Computed values

Mn8Si [I4/mmm] was studied in SevenNet-l3i5 (machine-learned potential), where its atomic volume equals 11.0 Å³ per atom. Zr2CuAu [P4mm] was studied in r²SCAN, where its atomic volume equals 18.7 Å³ per atom. Within r²SCAN, Ca2GeS3 [Immm] is found to have an atomic volume of 22.2 Å³ per atom. Ca3Pt2Ag [Cmmm] was studied in r²SCAN, where its atomic volume equals 22.0 Å³ per atom. Within vdW-DF3-opt1, Mo2WB6 [R-3m] is found to have an atomic volume of 8.7 Å³ per atom. Within rVV10, AsSe2 [P2_1] is found to have an atomic volume of 26.1 Å³ per atom. Within r2SCAN+rVV10, ThPbSb [P4/nmm] is found to have an atomic volume of 30.1 Å³ per atom. La2RuRh3Sb4 [P-4m2] was studied in r²SCAN, where its atomic volume equals 21.7 Å³ per atom. Within GGA-PBEsol, Hf2MoAg [P4/mmm] is found to have an atomic volume of 18.4 Å³ per atom. Within DFT-LDA, LiRuAs [P-62m] is found to have an atomic volume of 13.8 Å³ per atom. Ba4Cu2Sc2O9 [Fmmm] was studied in r²SCAN, where its atomic volume equals 16.0 Å³ per atom. Within r²SCAN, CoU2S5 [C2/c] is found to have an atomic volume of 19.7 Å³ per atom. RhO2F6 [P-1] (under 2 GPa pressure) was studied in HSE06+D3(BJ) (remark: doubtful: the cell isn't fully relaxed), where its atomic volume equals 12.4 Å³ per atom. In the lab, RhO2F6 (P-1) at ambient pressure shows a volume of 12.90 Å³/atom (diffraction). Within DFT-LDA, Y2PdTe [R3m] is found to have an atomic volume of 25.6 Å³ per atom. Nb2Co [I4/mcm] (-3% biaxial strain parallel to (110)) was studied in GGA-PBEsol, where its atomic volume equals 14.7 Å³ per atom. Within WC, TiGeN2O [Cc] is found to have an atomic volume of 15.5 Å³ per atom. Within r²SCAN, ordered LiGe2Sb2.5As0.5 [Cm] is found to have an atomic volume of 28.2 Å³ per atom. Nb3Se2Te4 [P3m1] (under 1 GPa pressure) was studied in rev-vdW-DF2, where its atomic volume equals 26.0 Å³ per atom. Rh2Ge3Te3 [Pca2_1] was studied in r2SCAN+rVV10, where its atomic volume equals 22.5 Å³ per atom. Within r²SCAN, La2Pt4ZnAs3 [P-4m2] is found to have an atomic volume of 19.5 Å³ per atom. ordered Sc0.2In0.4Ga0.4N [Immm] was studied in SevenNet-0 (machine-learned potential), where its atomic volume equals 11.5 Å³ per atom. Within HISS, ordered Sn0.5Ge0.4Si0.1 [R3m] is found to have an atomic volume of 28.1 Å³ per atom. Within r²SCAN, Co2CuAg3Al4 [Amm2] is found to have an atomic volume of 14.9 Å³ per atom. Within r²SCAN, Sc3RuPt2Ge3 [Amm2] is found to have an atomic volume of 16.8 Å³ per atom. TlSiS3 [P-31m] (+1% biaxial strain parallel to (0001)) was studied in rVV10, where its atomic volume equals 23.8 Å³ per atom. ordered MgCu2Si0.5Ge0.5S3Se [Cm] (under 10 GPa pressure) was studied in r²SCAN, where its atomic volume equals 17.7 Å³ per atom. Within PET-MAD-S 1.6+D3(BJ) (machine-learned potential), SnSe2 [I-42d] (remark: doubtful: it relaxed to a cell whose proportions differ from the given one's by over 8%) is found to have an atomic volume of 30.0 Å³ per atom. When SnSe2 (P-3m1) is measured, the volume is 25.74 Å³/atom (diffraction). Sr2CrNbO6 [C2/m] (under 2 GPa pressure) was studied in HSE (remark: not the ground state), where its atomic volume equals 12.0 Å³ per atom. Within r2SCAN+U+rVV10, V(NH3)3F3 [P2_1/c] is found to have an atomic volume of 8.2 Å³ per atom. CsTl2CdCl5 [I4/mcm] was studied in r2SCAN+rVV10, where its atomic volume equals 29.9 Å³ per atom. Within r2SCAN+rVV10, As3Se4 [C2/m] is found to have an atomic volume of 23.1 Å³ per atom. KBiO2 [C2/c] was studied in r²SCAN, where its atomic volume equals 19.1 Å³ per atom. In the lab, it shows a volume of 18.92 Å³/atom (diffraction).